DFT results

Task: estimate the r2SCAN result for Cs12P4O3Se5S8 [#1].
Answer: formation energy -1.38 eV per atom

Task: estimate the r2SCAN result for Au2Sc8C3N3 [#164].
Answer: formation energy -1.15 eV per atom

Q: What does r2SCAN give for W2As3 [#12]?
A: The formation energy is -0.10 eV per atom.

Task: estimate the r2SCAN+U result for VGaMgO4 [#74].
Answer: formation energy -2.60 eV per atom

Q: What does r2SCAN give for IrNiGe2 [#31]?
A: The formation energy is -0.34 eV per atom.

Task: estimate the r2SCAN result for AlAu2Mg [#194].
Answer: formation energy -0.54 eV per atom

Q: What does LDA give for Ga5InP4As2 [#156]?
A: The formation energy is -0.31 eV per atom.

Task: estimate the HSEsol result for β-gallium(II) sulfide.
Answer: formation energy -0.76 eV per atom
In experiments on it, the formation enthalpy is -210 kJ/mol, or -1.088 eV/atom (298 K).